Simulation summary

r2SCAN+U predicts that Mn₂La₃Sb₃O₁₄ [R3̄m] has a net magnetization of 0.00 μ_B/atom.

r2SCAN meta-GGA gives Al₃₁AgO₄₈ [R3] (remark: the magnetic order is undecided) a net magnetization of 0.03 μ_B/atom.

r2SCAN meta-GGA predicts that CoLa₂Ge₃ [P6/mmm] has a net magnetization of 0.00 μ_B/atom.

r2SCAN meta-GGA predicts that MnRhPt6 [P4/mmm] has a net magnetization of 0.00 μ_B/atom.

r2SCANh predicts that TiZnO₃ [P1] has a net magnetization of 0.00 μ_B/atom.

DFT (PBEsol) predicts that perovskite KNiF3 [Pm-3m] (-0.75% biaxial strain in the (001) plane) has a net magnetization of 0.00 μ_B/atom.

r2SCAN+rVV10 gives HfPu₃Rb₄S₈ [R3̄m] a net magnetization of 1.00 μ_B/atom.

r2SCAN meta-GGA predicts that PdNiCo₆ [C2/m] has a net magnetization of 1.54 μ_B/atom.

vdW-DF predicts that the (0001) facet of SnPd₂Ti₂ [R3̄m] (9.5 Å thick film) has a net magnetization of 0.08 μ_B/atom.

r2SCAN+U+rVV10 gives CoS₂O₆F₂ [P3̄] a net magnetization of 0.27 μ_B/atom.

r2SCAN+U+rVV10 gives Cs2V5O13 [I4mm] a net magnetization of 0.00 μ_B/atom.

r2SCAN+U+rVV10 gives CsMnICl6 [C2] a net magnetization of 0.33 μ_B/atom.

r2SCAN+rVV10 predicts that ScY₃Sb₂ [Ibam] has a net magnetization of 0.09 μ_B/atom.

DFT (PBEsol) gives KCoF3 [P4/mmm] (+1.5% uniaxial strain along [001], other dimensions held) a net magnetization of 0.00 μ_B/atom.

r2SCAN+rVV10 predicts that PtY₆Sb₂ [P6̄2m] has a net magnetization of 0.48 μ_B/atom.

r2SCAN meta-GGA gives PdNi₂Cr [P4/mmm] a net magnetization of 0.21 μ_B/atom.

DFT (PBEsol) predicts that Al₂NiMn₂B₂ [Cmmm] has a net magnetization of 0.03 μ_B/atom.

r2SCAN+rVV10 predicts that PuCdRb₂S₄ [P2/m] has a net magnetization of 0.50 μ_B/atom.

r2SCAN meta-GGA gives Tb2CdGe2 [P4/mbm] (remark: 4f moments left out) a net magnetization of 0.00 μ_B/atom.

TM predicts that L10 CoPt [P4/mmm] (+1% uniaxial strain along [001]) has a net magnetization of 1.13 μ_B/atom. In the lab, unstrained CoPt (P4/mmm) shows a net moment of 1.2 μB/atom.

r2SCAN meta-GGA predicts that Bi2NpO6 [Pnnm] has a net magnetization of 0.11 μ_B/atom.

r2SCAN+U gives VTaLi₄O₆ [C2] a net magnetization of 0.00 μ_B/atom.

r2SCAN meta-GGA predicts that Zr2VSe4 [C2/m] has a net magnetization of 0.00 μ_B/atom.

r2SCAN meta-GGA gives Ni15GeSi4 [P4/mmm] a net magnetization of 0.03 μ_B/atom.